First-principles data

[hybrid DFT (HSE06)] C4H12CoO9 in Cc: calculated direct band gap = 4.06 eV
[hybrid DFT (HSE06)] ZnGa2SnN4 in Pna21: calculated direct band gap = 2.06 eV
[hybrid DFT (HSE06)] Ca3HfZr2N6 in C2/m: calculated direct band gap = 1.73 eV, calculated band gap including spin-orbit coupling = 1.38 eV, calculated minimum direct band gap with spin-orbit coupling = 1.73 eV
[hybrid DFT (HSE06)] Cs2Ce2NpS6 in C2/m: calculated direct band gap = 2.40 eV
[hybrid DFT (HSE06)] Sc2(HPO3)3 in P63/m: calculated direct band gap = 6.80 eV, calculated band gap including spin-orbit coupling = 6.77 eV
[hybrid DFT (HSE06)] KMgH3 in Pm-3m: calculated direct band gap = 5.92 eV
[hybrid DFT (HSE06)] 3R β-CuSCN in R3m: calculated direct band gap = 3.76 eV [lab value: CuSCN (rhombohedral beta-CuSCN, R3m): smallest direct gap = 3.84 eV (film, UV-vis absorption)]
[hybrid DFT (HSE06)] KPbAcO3 in P21/m: calculated direct band gap = 3.29 eV, calculated band gap including spin-orbit coupling = 2.96 eV, calculated minimum direct band gap with spin-orbit coupling = 3.16 eV
[hybrid DFT (HSE06)] LiRu2(P2O7)2 in P-1: calculated direct band gap = 0.31 eV
[r2SCAN+D3] chalcopyrite AgFeSe2 in I-42d: calculated direct band gap = 0.94 eV
[hybrid DFT (HSE06)] BaVN3 in Cmcm: calculated direct band gap = 0.34 eV, calculated band gap including spin-orbit coupling = 0.28 eV, calculated minimum direct band gap with spin-orbit coupling = 0.34 eV
[hybrid DFT (HSE06)] K2URuO6 in Fm-3m: calculated direct band gap = 1.33 eV
[r2SCANh] sanmartinite (ZnWO4): calculated direct band gap = 4.24 eV, calculated band gap including spin-orbit coupling = 4.19 eV, theoretical density = 7.96 g cm⁻³, E_compound − E_competing phases = -56 meV per atom [lab value: density = 7.87 g/cm³]
[DFT (r2SCAN)] Ca2CuO3 in Immm: calculated direct band gap = 1.34 eV
[hybrid DFT (HSE06)] NiSc7I12 in R-3: calculated direct band gap = 0.96 eV, calculated band gap including spin-orbit coupling = 0.93 eV
[GW (G0W0@r2SCAN)] NaSmS2 in R-3m (remark: 4f levels left out): calculated direct band gap = 4.61 eV, Z_VBM = 0.77, QP weight at the CBM = 0.81
[hybrid DFT (HSE06)] MnHfF6 in R-3: calculated direct band gap = 6.30 eV, calculated band gap including spin-orbit coupling = 6.23 eV
[hybrid DFT (HSE06)] apatite-type Ca5(AsO4)3F: calculated direct band gap = 6.27 eV
[hybrid DFT (HSE06)] NaBeSb in P63/mmc: calculated direct band gap = 2.12 eV, theoretical density = 3.69 g cm⁻³, E_compound − E_competing phases = -4 meV per atom [lab value: density = 3.71 g/cm³ (Ni2In type, directly measured density)]
[r2SCAN+rVV10] TaAu3Po4 in P-43m: calculated direct band gap = 0.76 eV, calculated band gap including spin-orbit coupling = 0.39 eV
[DFT (r2SCAN)] Ag2PdF4 in P21/c: calculated direct band gap = 1.43 eV
[hybrid DFT (HSE06)] Li6Be3(BO3)4 in P-1: calculated direct band gap = 7.63 eV, calculated band gap including spin-orbit coupling = 7.46 eV
[hybrid DFT (HSE06)] NaLaEuF6 in P3: calculated direct band gap = 3.22 eV
[hybrid DFT (HSE06)] EuClF in P4/nmm: calculated direct band gap = 3.14 eV
[r2SCAN+rVV10] CsCrP2OS6 in C2: calculated direct band gap = 0.58 eV
[hybrid DFT (HSE06)] NH4V3O8 in P21/m: calculated direct band gap = 3.61 eV, calculated band gap including spin-orbit coupling = 3.45 eV
[hybrid DFT (HSE06)] double perovskite Sr2YNbO6: calculated direct band gap = 4.92 eV, calculated band gap including spin-orbit coupling = 4.88 eV [lab value: band gap = 3.9 eV (powder, diffuse reflectance)]
[r2SCANh] Ac4PoTe5 in Pmc21: calculated direct band gap = 1.12 eV, calculated band gap including spin-orbit coupling = 0.81 eV, theoretical density = 7.58 g cm⁻³, E_compound − E_competing phases = -4 meV per atom
[hybrid DFT (HSE06)] Sr3ZnO4 in Cmmm: calculated direct band gap = 3.51 eV, calculated band gap including spin-orbit coupling = 3.49 eV
[DFT (r2SCAN)] EuZr4(PO4)6 in R-3: calculated direct band gap = 1.06 eV
[hybrid DFT (HSE06)] Tl3Ce2PuS6 in C2/m: calculated direct band gap = 2.71 eV
[hybrid DFT (HSE06)] Ba2CaRhO6 in Fm-3m: calculated direct band gap = 1.13 eV